hexagonal tungsten carbide | DFT (PBEsol) | lowest optical-branch frequency at the BZ center (negative for an imaginary mode): 591.4 cm-1 | phonon contribution to the basal-plane electrical resistivity at 300 K: 11.13 μΩ·cm | c-axis resistivity due to electron-phonon scattering at 300 K: 11.19 μΩ·cm | electron-phonon coupling strength λ: 0.155 | 300 K electron mean free path: 25.14 nm; vs measured: resistivity = 19.2 μΩ cm (printed as conductivity), resistivity = 19 μΩ cm
hcp elemental silver, at 3 GPa | SCC-DFTB (tight binding) | lowest optical-branch frequency at the BZ center (negative for an imaginary mode): 38.86 cm-1
ZnSiN2 (zinc silicon nitride) in R3m | PBE+D3(BJ) | lowest optical-branch frequency at the BZ center (negative for an imaginary mode): 163.1 cm-1
Ti2RuAl in P4/mmm | MACE-MPA-0 (machine-learned potential) | lowest optical-branch frequency at the BZ center (negative for an imaginary mode): 121.8 cm-1
Mg3NF3 in Pm-3m, (111) in-plane biaxial strain of +1.2% | DFT (PBE) | lowest optical-branch frequency at the BZ center (negative for an imaginary mode): 171.4 cm-1
KZnSb in P-6m2, (0001) in-plane biaxial strain of +1.5% | DFT (PBEsol) | lowest optical-branch frequency at the BZ center (negative for an imaginary mode): 76.19 cm-1 | mean phonon thermal conductivity κph at a temperature of 300 K: 2.436 W m-1 K-1 | in-plane (⊥ c) lattice thermal conductivity at 300 K: 3.297 W m-1 K-1 | c-axis lattice thermal conductivity at 300 K: 0.713 W m-1 K-1 | direction-averaged lattice contribution to the thermal conductivity at 300 K with every element isotopically pure: 2.466 W m-1 K-1
Al2TaRu3 in P4/mmm | DFT (PBEsol) | lowest optical-branch frequency at the BZ center (negative for an imaginary mode): 92.09 cm-1 | phonon contribution to the basal-plane electrical resistivity at 300 K: 8.733 μΩ·cm | c-axis resistivity due to electron-phonon scattering at 300 K: 9.328 μΩ·cm | electron-phonon coupling strength λ: 0.203 | 300 K electron mean free path: 17.01 nm
Zr2NbCN2 in I4mm | DFT (PBEsol) | lowest optical-branch frequency at the BZ center (negative for an imaginary mode): 163.0 cm-1
TiMoRu3Co3 in P4mm | MACE-MPA-0 (machine-learned potential) | lowest optical-branch frequency at the BZ center (negative for an imaginary mode): 112.3 cm-1
NbCoCuAl in P4mm | DFT (PBEsol) | lowest optical-branch frequency at the BZ center (negative for an imaginary mode): 152.3 cm-1
ordered MgS0.5Se0.5 in P3m1 | PET-MAD-S 1.6 (machine-learned potential) | lowest optical-branch frequency at the BZ center (negative for an imaginary mode): 45.94 cm-1
Hg3S2Se in I-4m2 | DFT (PBEsol) | lowest optical-branch frequency at the BZ center (negative for an imaginary mode): 21.13 cm-1
KLaS2 (potassium lanthanum sulfide) in R-3m, (0001) in-plane biaxial strain of +3% | DFT-LDA | lowest optical-branch frequency at the BZ center (negative for an imaginary mode): 99.97 cm-1
rock-salt PbTe in Fm-3m, +1.5% biaxial strain in the (001) plane | DFT (PBEsol) | lowest optical-branch frequency at the BZ center (negative for an imaginary mode): 19.07 cm-1
TaTiMoP3 in P3m1 | DFT (PBEsol) | lowest optical-branch frequency at the BZ center (negative for an imaginary mode): 141.0 cm-1
SbGa3P4 in I-42m | PET-OMat-S (machine-learned potential) | lowest optical-branch frequency at the BZ center (negative for an imaginary mode): 73.97 cm-1
AlB2N2P in P3m1, (0001) in-plane biaxial strain of +1.5% | DFT (PBEsol) | lowest optical-branch frequency at the BZ center (negative for an imaginary mode): 157.5 cm-1
ice VIII (water), (001) in-plane biaxial strain of +0.5% | PBE+D3(BJ) | lowest optical-branch frequency at the BZ center (negative for an imaginary mode): 186.7 cm-1 | ⟨ε∞⟩: 2.436; vs measured: unstrained H2O (ice, P63/mmc): electronic permittivity = 1.72 (optical value)
Ta3HfC4 in Pm-3m | DFT (PBEsol) | lowest optical-branch frequency at the BZ center (negative for an imaginary mode): 152.3 cm-1
CdPbO3 in R-3c | MACE-MPA-0 (machine-learned potential) | lowest optical-branch frequency at the BZ center (negative for an imaginary mode): -162.4 cm-1
YAu2 in I4/mmm, lattice fixed to that of ScAu2 | PET-OMat-S (machine-learned potential) | lowest optical-branch frequency at the BZ center (negative for an imaginary mode): 103.6 cm-1
RhPtCu2 in P4/mmm | PET-OMat-S (machine-learned potential) | lowest optical-branch frequency at the BZ center (negative for an imaginary mode): 113.0 cm-1
LaCo2B2 in I4/mmm, uniaxial strain ∥ [001]: +3%, transverse dimensions constant | CHGNet 0.3.0 (machine-learned potential) | lowest optical-branch frequency at the BZ center (negative for an imaginary mode): 72.33 cm-1
ZrWC in P3m1 | DFT (PBEsol) | lowest optical-branch frequency at the BZ center (negative for an imaginary mode): 132.4 cm-1
SrCuP in P63/mmc | DFT-LDA | lowest optical-branch frequency at the BZ center (negative for an imaginary mode): 100.4 cm-1
D022 titanium trialuminide in I4/mmm, at 9 GPa | rVV10 | lowest optical-branch frequency at the BZ center (negative for an imaginary mode): 221.7 cm-1
marcasite-type RuAs2 in Pnnm, +2% biaxial strain in the (001) plane, other dimensions held | DFT (PBEsol) | lowest optical-branch frequency at the BZ center (negative for an imaginary mode): 124.1 cm-1
half-Heusler HfPdSn in F-43m | DFT (PBEsol) | lowest optical-branch frequency at the BZ center (negative for an imaginary mode): 153.0 cm-1 | mean phonon thermal conductivity κph at a temperature of 300 K: 15.54 W m-1 K-1 | direction-averaged lattice contribution to the thermal conductivity at 300 K with every element isotopically pure: 16.10 W m-1 K-1
AgSn3 in I4/mmm | DFT (PBE) | lowest optical-branch frequency at the BZ center (negative for an imaginary mode): 34.55 cm-1
NaLaO2 in R-3m | PET-OMAD-S (machine-learned potential) | lowest optical-branch frequency at the BZ center (negative for an imaginary mode): 109.2 cm-1
ScGaAlN3 in I4mm | DFT (PBEsol) | lowest optical-branch frequency at the BZ center (negative for an imaginary mode): 136.7 cm-1
kotulskite (palladium monotelluride) in P6_3/mmc | DFT (PBEsol) | lowest optical-branch frequency at the BZ center (negative for an imaginary mode): 77.98 cm-1 | phonon contribution to the basal-plane electrical resistivity at 300 K: 25.25 μΩ·cm | c-axis resistivity due to electron-phonon scattering at 300 K: 16.84 μΩ·cm | electron-phonon coupling strength λ: 0.640 | 300 K electron mean free path: 5.598 nm; vs measured: resistivity = 61.7 μΩ cm (NiAs-type hexagonal, single crystal, 300 K, four-probe resistivity), electron–phonon coupling constant = 0.7 (polycrystal, by McMillan's formula, McMillan formula from Tc and a Debye temperature of 200 K)